DFT results

| crystal | symmetry | method | result | experimental value |
|---|---|---|---|---|
| MnPd3O6 | No. 65 | r2SCAN+U | theoretical density 6.99 g/cm³; energy relative to competing phases 13 meV atom⁻¹ | - |
| cadmium(II) telluride (CdTe) | - | DFT (PBEsol) | cell volume per atom 34 A^3/atom | volume = 34.01 Å³/atom (diffraction) |